First-principles data

In<sub>4</sub>Ga<sub>2</sub>N<sub>3</sub>As<sub>3</sub> (#156), biaxial ε<sub>∥</sub> = +1.5%, (0001) plane by DFT-PBEsol → calculated electronic band gap 0.00 eV
HoWO<sub>4</sub>Cl (#12) by DFT-r2SCAN (remark: 4f levels left out) → calculated electronic band gap 3.59 eV
alpha-Al<sub>4</sub>SiC<sub>4</sub> by vdW-DF-cx → calculated electronic band gap 1.07 eV; vs measured: band gap 2.5 eV (hexagonal wurtzite-type Al4SiC4, phase modulated spectroscopic ellipsometry)
CaZn4Se4Te (Imm2), +1.5% shear strain between [100] and [010] by DFT-HSE06 → calculated electronic band gap 2.01 eV
C12H16BrNO3 (P-1) by DFT-HSE06 → calculated electronic band gap 4.87 eV
Ca4Al2N, (110) film, about 8 Å thick (on the ordered crystal's own axes), with Ba for the outermost Ca by DFT-HSE06 → calculated electronic band gap 0.00 eV
Fe3CoNi6 (P21/m) by DFT-r2SCAN → calculated electronic band gap 0.00 eV
scheelite scandium vanadate by DFT-HSE06 → calculated electronic band gap 3.92 eV; vs measured: ScVO4 (I41/amd): optical gap 3.49 eV (77 K, lowest band of the luminescence excitation spectrum)
Rb<sub>5</sub>Ce<sub>2</sub>F<sub>12</sub> (#12) by DFT-HSE06 → calculated electronic band gap 0.24 eV
RbSnH (P21/m) by DFT-HSE06 → calculated electronic band gap 1.00 eV
AuBiAs (P213) by BEEF-vdW → calculated electronic band gap 0.00 eV
CaPbTe<sub>2</sub> (#129) by r2SCAN+rVV10 → calculated electronic band gap 1.52 eV
Al4LaY (F-43m) by DFT-HSE06 → calculated electronic band gap 0.00 eV
Y<sub>2</sub>MgIr<sub>5</sub>B<sub>2</sub> (#127) by DFT-r2SCAN → calculated electronic band gap 0.00 eV
AgXeF<sub>9</sub> (#87) by DFT-HSE06 → calculated electronic band gap 3.57 eV
Ta2IrTe6 (C2/m) by r2SCAN+rVV10 → calculated electronic band gap 0.00 eV